DFT results

formula; space group; system; method; result; lab value
STeW; F-43m, cubic; -; PET-OMAD-S (machine-learned potential); "lowest optical phonon at the zone centre (negative if imaginary) 74.73 cm⁻¹; mean linear thermal expansion coefficient at 300 K 6.472 10⁻⁶/K; mean Grüneisen parameter at 300 K 0.747; heat capacity at constant pressure at 300 K 68.97 J/(mol K); entropy at 298.15 K 99.27 J/(mol K)"; -
RbYS2; R-3m; -; DFT-PBEsol; "lowest optical phonon at the zone centre (negative if imaginary) 77.97 cm⁻¹; mean linear thermal expansion coefficient at 300 K 14.39 10⁻⁶/K; thermal expansion coefficient across the c axis at 300 K 11.91 10⁻⁶/K; thermal expansion coefficient along the c axis at 300 K 19.34 10⁻⁶/K; mean Grüneisen parameter at 300 K 1.362; heat capacity at constant pressure at 300 K 95.60 J/(mol K)"; -
gamma-CMo; P-6m2, hexagonal; at 5 GPa; PET-OMAD-S (machine-learned potential); "lowest optical phonon at the zone centre (negative if imaginary) 599.9 cm⁻¹; mean linear thermal expansion coefficient at 300 K 4.435 10⁻⁶/K; thermal expansion coefficient across the c axis at 300 K 4.334 10⁻⁶/K; thermal expansion coefficient along the c axis at 300 K 4.638 10⁻⁶/K; mean Grüneisen parameter at 300 K 1.565; heat capacity at constant pressure at 300 K 35.18 J/(mol K)"; "CMo (hexagonal) at ambient pressure: linear thermal expansion coefficient 5.76 10⁻⁶/K; CMo (phase not stated) at ambient pressure: heat capacity 30.9 J/(mol K) (298.15 K)"
C2MoTa; P-3m1, trigonal; -; PET-OMAD-S (machine-learned potential); "lowest optical phonon at the zone centre (negative if imaginary) 145.9 cm⁻¹; mean linear thermal expansion coefficient at 300 K 5.792 10⁻⁶/K; thermal expansion coefficient across the c axis at 300 K 8.192 10⁻⁶/K; thermal expansion coefficient along the c axis at 300 K 0.993 10⁻⁶/K; mean Grüneisen parameter at 300 K 1.901; heat capacity at constant pressure at 300 K 75.68 J/(mol K)"; -
PtSiTi; Pnma, orthorhombic; -; PET-OMAD-S (machine-learned potential); "lowest optical phonon at the zone centre (negative if imaginary) 78.77 cm⁻¹; mean linear thermal expansion coefficient at 300 K 8.734 10⁻⁶/K; mean Grüneisen parameter at 300 K 1.933; heat capacity at constant pressure at 300 K 67.56 J/(mol K); entropy at 298.15 K 82.35 J/(mol K)"; -
α-F2HK; -; at 8 GPa; DFT-PBEsol; "lowest optical phonon at the zone centre (negative if imaginary) 80.78 cm⁻¹; mean linear thermal expansion coefficient at 300 K 17.18 10⁻⁶/K; mean Grüneisen parameter at 300 K 1.390; heat capacity at constant pressure at 300 K 69.08 J/(mol K); entropy at 298.15 K 83.40 J/(mol K)"; F2HK (I4/mcm) at ambient pressure: heat capacity 76.96 J/(mol K) (298.15 K, National Bureau of Standards evaluation of calorimetric data), standard entropy 104.3 J/(mol K) (298.15 K, evaluated compilation)
LaO3Y; P-6m2, hexagonal; -; DFT-PBEsol; "lowest optical phonon at the zone centre (negative if imaginary) 98.53 cm⁻¹; mean linear thermal expansion coefficient at 300 K 6.695 10⁻⁶/K; thermal expansion coefficient across the c axis at 300 K 7.184 10⁻⁶/K; thermal expansion coefficient along the c axis at 300 K 5.717 10⁻⁶/K; mean Grüneisen parameter at 300 K 1.184; heat capacity at constant pressure at 300 K 106.90 J/(mol K)"; LaO3Y (Pnma): linear thermal expansion coefficient 11.4 10⁻⁶/K (doped with 10 mol% Sr, moist air, dilatometry), linear thermal expansion coefficient 11.1 10⁻⁶/K (doped with 10 mol% Sr, dry air, dilatometry)
HfSiO; P4/nmm; -; DFT-PBEsol; "lowest optical phonon at the zone centre (negative if imaginary) 107.6 cm⁻¹; mean linear thermal expansion coefficient at 300 K 11.33 10⁻⁶/K; thermal expansion coefficient across the c axis at 300 K 13.76 10⁻⁶/K; thermal expansion coefficient along the c axis at 300 K 6.473 10⁻⁶/K; mean Grüneisen parameter at 300 K 2.344; heat capacity at constant pressure at 300 K 64.62 J/(mol K)"; -
MoP; P-6m2; at 2 GPa; PET-OMAD-S (machine-learned potential); "lowest optical phonon at the zone centre (negative if imaginary) 402.6 cm⁻¹; mean linear thermal expansion coefficient at 300 K 6.188 10⁻⁶/K; thermal expansion coefficient across the c axis at 300 K 8.323 10⁻⁶/K; thermal expansion coefficient along the c axis at 300 K 1.917 10⁻⁶/K; mean Grüneisen parameter at 300 K 1.635; heat capacity at constant pressure at 300 K 42.44 J/(mol K)"; -
Li2AuSn; F-43m; -; DFT-PBEsol; "lowest optical phonon at the zone centre (negative if imaginary) 116.4 cm⁻¹; mean linear thermal expansion coefficient at 300 K 20.27 10⁻⁶/K; mean Grüneisen parameter at 300 K 1.760; heat capacity at constant pressure at 300 K 94.44 J/(mol K); entropy at 298.15 K 135.68 J/(mol K)"; -
Mo3Ni; Pm-3m, cubic; -; PET-OMAD-S (machine-learned potential); "lowest optical phonon at the zone centre (negative if imaginary) 180.0 cm⁻¹; mean linear thermal expansion coefficient at 300 K 12.29 10⁻⁶/K; mean Grüneisen parameter at 300 K 3.377; heat capacity at constant pressure at 300 K 97.84 J/(mol K); entropy at 298.15 K 131.92 J/(mol K)"; -
AlIn2P2As; I-4m2; -; PET-OMAD-S (machine-learned potential); "lowest optical phonon at the zone centre (negative if imaginary) 53.27 cm⁻¹; mean linear thermal expansion coefficient at 300 K 4.041 10⁻⁶/K; mean Grüneisen parameter at 300 K 0.526; heat capacity at constant pressure at 300 K 135.24 J/(mol K); entropy at 298.15 K 186.96 J/(mol K)"; -
Heusler AlNbRu2; -; -; PET-OMAD-S (machine-learned potential); "lowest optical phonon at the zone centre (negative if imaginary) 204.7 cm⁻¹; mean linear thermal expansion coefficient at 300 K 6.440 10⁻⁶/K; mean Grüneisen parameter at 300 K 1.701; heat capacity at constant pressure at 300 K 91.08 J/(mol K); entropy at 298.15 K 102.24 J/(mol K)"; -
hcp Y; P63/mmc; -; DFT-PBEsol; "lowest optical phonon at the zone centre (negative if imaginary) 89.50 cm⁻¹; mean linear thermal expansion coefficient at 300 K 7.132 10⁻⁶/K; mean Grüneisen parameter at 300 K 0.664; heat capacity at constant pressure at 300 K 25.75 J/(mol K); entropy at 298.15 K 44.48 J/(mol K)"; linear thermal expansion coefficient 10.6 10⁻⁶/K (polycrystal, 295 K, CRC Handbook value), Grüneisen parameter 0.89, heat capacity 26.5 J/(mol K) (α, 298 K), standard entropy 44.4 J/(mol K) (α, 298 K)
AlAsGa2P2; I-4m2, tetragonal; -; DFT-PBEsol; "lowest optical phonon at the zone centre (negative if imaginary) 80.62 cm⁻¹; mean electronic relative permittivity 10.68; mean linear thermal expansion coefficient at 300 K 4.626 10⁻⁶/K; mean Grüneisen parameter at 300 K 0.641; heat capacity at constant pressure at 300 K 132.00 J/(mol K); entropy at 298.15 K 161.22 J/(mol K)"; -
Ag2AlSc; Fm-3m, cubic; -; DFT-PBEsol; "lowest optical phonon at the zone centre (negative if imaginary) 98.64 cm⁻¹; mean linear thermal expansion coefficient at 300 K 14.70 10⁻⁶/K; mean Grüneisen parameter at 300 K 2.057; heat capacity at constant pressure at 300 K 98.24 J/(mol K); entropy at 298.15 K 150.04 J/(mol K)"; -